When monoclinic PdTa2Se6 (space group No. 12) is calculated with r2SCAN+rVV10, the ratio of the highest to the intermediate plasma energy ħω_p is 2.8. We ran MACE-MPA-0 (machine-learned potential) on zinc-blende CdSe (space group F-43m) (+1.6% biaxial strain in the (001) plane) and found that its average volume per atom is 30.5 Å3/atom. As measured, unstrained CdSe (P63mc) has a volume of 28.05 Å³/atom (diffraction). When As4O7 (space group R-3m) is calculated with HSE06 hybrid DFT, the calculated min. direct gap is 5.22 eV. We ran an optimally tuned hybrid with spin-orbit coupling on orthorhombic LiCa3Ag2P3 (space group No. 38) and found that its calculated energy gap is 1.21 eV. When orthorhombic SrCu2SiSe4 (space group No. 23) is calculated with DFT (PBE), the mass density is 4.79 g/cm^3, the energy relative to competing phases is 33 meV/atom and the crystal binding energy relative to isolated atoms is 3.68 eV atom⁻¹. We ran DFT-LDA on the hexagonal ZrMoN2(11-20) surface (space group No. 187) (8.9 Å thick) and found that its density of states within about 0.2 eV of the Fermi energy is 0.662 states/eV per atom. We ran r2SCAN+rVV10 on α-cesium chloride (space group No. 221) and found that its average volume per atom is 34.1 Å3/atom. Measurements on it find a volume of 35.04 Å³/atom (diffraction). When a two-dimensional crystal of indium monotelluride (bilayer, 0° twist, Te atop Te) is calculated with PBE+D3(BJ), the bilayer E_bind per unit area is 0.176 J/m^2. When cubic barium aluminum tantalate (space group No. 225) is calculated with MACE-MPA-0 (machine-learned potential), the min. optical phonon freq. at Γ (imag. as negative) is 132.9 cm⁻¹. When monoclinic ZnGa2P4 (space group No. 4) (temperature: 300, bands: hse06, carriers: holes, doping: 19) is calculated with r2SCAN's bands fitted to HSE06's (with spin-orbit coupling), the band-gap energy of the bands employed, from HSE06 with spin-orbit coupling (SOC) is 2.06 eV. We ran HSE06@PBE on the orthorhombic ordered Sn0.5Si0.5O2(010) surface (space group No. 65) (12.9 Å thick) and found that its calculated energy gap is 3.25 eV. We ran PBE+D3(BJ) on a two-dimensional crystal of rhombohedral LaYGeI2 (space group No. 160) (3 layers thick) (remark: doubtful) and found that its vacuum work function is 4.78 eV. We ran PBE, from the optical spectrum on tetragonal Y2Sb2TeI (space group No. 129) (wavelength: 633, thickness: 10) and found that its intraband plasma energy ħω_p is 3.89 eV. We ran r2SCAN+rVV10 on monoclinic Hf3Cl10 (space group No. 8) and found that its mass density is 4.50 g/cm^3, its energy relative to competing phases is 129 meV/atom and its crystal binding energy relative to isolated atoms is 4.53 eV atom⁻¹. We ran DFT (PBE) on tetragonal CsFeO2 (space group No. 122) and found that its total magnetic moment per atom is 0.00 Bohr magnetons per atom. We ran r2SCAN with the coupling to phonons on tetragonal Au2InPb3 (space group No. 115) and found that its Sommerfeld constant γ from r2SCAN is 11.24 mJ/(mol K²).